Simulation summary

crystal; symmetry; system; theory; remark; result; lab value
Ni5 Pt7; P4/mmm; double counting: fixed, bands: r2scan, kelvin: 600; r2SCAN+DMFT at 600 K with a fixed double counting; -; magnetic ions' share of the states at the poorer edge of the gap by DMFT, taken as 0 if there is no gap or a wide band sets it 0.00 %; -
Co3 Ni1; Pmmn; -; r2SCAN meta-GGA; -; "field gradient Vzz (Ni) -0.35 ×10²¹ V/m²; field gradient's asymmetry (Ni) 0.84; quadrupole coupling size (Ni) 1.39 MHz; highest NQR line (Ni) 0.773 MHz"; -
Ba1 P1 Zn1; -; (010)-oriented slab, film thickness ~12 Å, plane indexed on the ordered lattice, Cu replacing the outermost Zn atoms; r2SCAN meta-GGA; -; theoretical smallest direct gap 0.684 eV; -
RhGa3; P42/mnm; -; BLYP; -; "lattice constant a 6.667 Å; lattice constant c 6.936 Å"; a = 6.481, c = 6.527 Å (powder XRD)
Eu1 Ge1 K1 S4; P21; -; r2SCANh; -; theoretical least direct gap 0.59 eV; band gap 1.71 eV (monoclinic)
Ag2 Au3 S3; C2; -; r2SCAN+rVV10; -; "mean Bader charge (Ag) 0.48 e; mean Bader charge (Au) 0.13 e; mean Bader charge (S) -0.44 e"; -
CdSiAs1.5P0.5; I-42d; randomly substituted solid solution; HSE06 hybrid DFT; -; theoretical band gap 1.74 eV; -
Al3 Ba1 Ge3; Pm-3n; -; r2SCAN meta-GGA; -; "reflectance (450 nm) 57 %; reflectance (550 nm) 46 %; reflectance (633 nm) 43 %; reflectance (650 nm) 42 %"; -
(100)-oriented Ag1 Cu1 Zn2 surface; I-4m2; 3.7 Å thick film; GGA-PBEsol; -; surface energy 1.30 J/m2; -
SiNF; Pmn21; -; r2SCAN+rVV10; -; net magnetic moment 0.00 μB/atom; -
CaGa2SiO6; C2/c; -; r2SCAN meta-GGA; -; volume 12.7 Å³/atom; -
Ge6 Ho2 Ni1; Amm2; -; r2SCAN meta-GGA; -; "electrons per atom (filled shells, Ho 5d) 2.3; band centre from the Fermi level (filled shells, Ho 5d) -2.93 eV; electrons per atom (filled shells, Ni 3d) 8.9; band centre from the Fermi level (filled shells, Ni 3d) -2.53 eV; electrons per atom (filled shells, Ge 4s) 1.4; band centre from the Fermi level (filled shells, Ge 4s) -8.76 eV"; -
Ba1 Hg1 O2; P6322; -; r2SCAN meta-GGA; -; "elastic constant (C11) 70.5 GPa; elastic constant (C12) 41.7 GPa; elastic constant (C13) 40.5 GPa; elastic constant (C33) 159 GPa; elastic constant (C44) 13.5 GPa"; -
Cr1 La1 Si2; Cmcm; -; GGA-PBEsol; not the ground state; lowest optical phonon at the zone centre (negative if imaginary) 88.76 cm⁻¹; -
Ni1 P2 W1; P63/mmc; -; r2SCAN meta-GGA; -; "mean on site force constant (W) 317 N/m; mean on site force constant (Ni) 133 N/m; mean on site force constant (P) 231 N/m"; -
L12 Pd3Au; Pm-3m; -; r2SCAN meta-GGA; -; net spin moment (with spin-orbit coupling) 0.00 μB per formula unit; -
Cl6 Mn1 Ni1 Rb2; R-3m; -; r2SCAN+U+rVV10; -; mean electron effective mass 2.00 m_e; -
Ba1 H1 I3 O9; P21/c; V(H) center, atomic chemical potentials pinned by the products of host decomposition; r2SCAN with HSE06 band edges; -; formation energy with Fermi level in mid gap -0.17 eV; -
Ca2 Cl9 Cs3 Mg1; P-3m1; -; r2SCAN+rVV10; -; isochoric specific heat at 298 K 0.434 J/(g K); -
trogtalite (CoSe2); -; j: 0.64, double counting: fixed, bands: r2scan, kelvin: 600; r2SCAN+DMFT at 600 K with J = 0.64 eV and a fixed double counting; -; magnetic ions' share of the states at the poorer edge of the gap by DMFT, taken as 0 if there is no gap or a wide band sets it 0.00 %; -
Ni1 Si2 Ti2; C2/m; -; r2SCAN meta-GGA; -; "shear modulus 80 GPa; Young's modulus 207 GPa"; -
InSbO4; Cmmm; at 300 K; r2SCAN meta-GGA; -; "median speed (heat carriers along the worst direction) 2.6 km/s; median lifetime (heat carriers along the worst direction) 12 ps"; -
CaSb2O6(10-12)/BaSe(100) junction; -; -; r2SCAN+rVV10; -; "work of separation 0.770 J/m²; shortest distance across 2.50 Å; interface dipole 0.824 eV"; -
Ba2 Mg1 S5 Zr1; Cmc21; -; r2SCAN+rVV10; -; "vibrational free energy (50 K) 34 meV/atom; vibrational free energy (100 K) 31 meV/atom; vibrational free energy (200 K) 12 meV/atom; vibrational free energy (298 K) -16 meV/atom; vibrational free energy (600 K) -146 meV/atom; vibrational free energy (1000 K) -377 meV/atom"; -
non-crystalline Ta-Nb-O (cation ratio Ta:Nb = 86:14); -; -; r2SCAN+rVV10; "a learned potential made the glass; this method failed its lab check; its conductivities tend to be low"; Allen-Feldman thermal conductivity (600 K) 0.809 W/(m K); -
SrRhC2; P41; -; r2SCAN meta-GGA; -; "permittivity at 633 nm (ε1) 5.1; permittivity at 633 nm (ε2) 7.8"; -
O6 Sn1 Sr1 Te1; P312; -; r2SCAN meta-GGA; signs depend on the cell's orientation; "ions' part of the Pockels coefficient (r22) 0.06 pm/V; ions' part of the Pockels coefficient (r41) 0.02 pm/V"; -
Al1 Ga1 Mg1; P-6m2; -; r2SCAN meta-GGA; -; volume 18.1 Å³/atom; -
C10H10ClNO4; P21/m; -; r2SCAN+rVV10; -; "quadrupole coupling size (Cl) 69.1 MHz; highest NQR line (Cl) 34.6 MHz"; -
Cr1 Ru2 Sb1; Fm-3m; -; r2SCAN meta-GGA; -; "log moment slope with log volume 0.68; hydrostatic bulk modulus 215 GPa"; -
Ga2 In2 O7 Zn1; P63mc; -; HSE06 hybrid DFT; -; theoretical band gap 3.01 eV; Ga2 In2 O7 Zn1 (amorphous): band gap 3.3 eV (film, nominal composition from sputtering target)
(111)-oriented full-Heusler Co2CrAl surface; -; top layer Cr, then Co and, on the other side, top layer Co, then Al; r2SCAN meta-GGA; -; "mean surface energy 2.84 J/m²; mean tensile surface stress averaged over directions -1.1 N/m"; -